First-principles data

At the DFT (PBEsol) level, SnSi3O8 [Pmmm] shows an average volume per atom of 9.0 Å^3/atom.
According to r2SCAN meta-GGA, GaIn2Au4Ba [No. 166] has an average volume per atom of 23.3 Å^3/atom.
At the r2SCAN meta-GGA level, Bi6NiLa2 [No. 115] shows an average volume per atom of 30.5 Å^3/atom.
According to r2SCAN+rVV10, rhombohedral boron nitride (at 1 GPa) has an average volume per atom of 8.5 Å^3/atom. As measured, BN (F-43m) at ambient pressure has a volume of 5.91 Å³/atom (diffraction).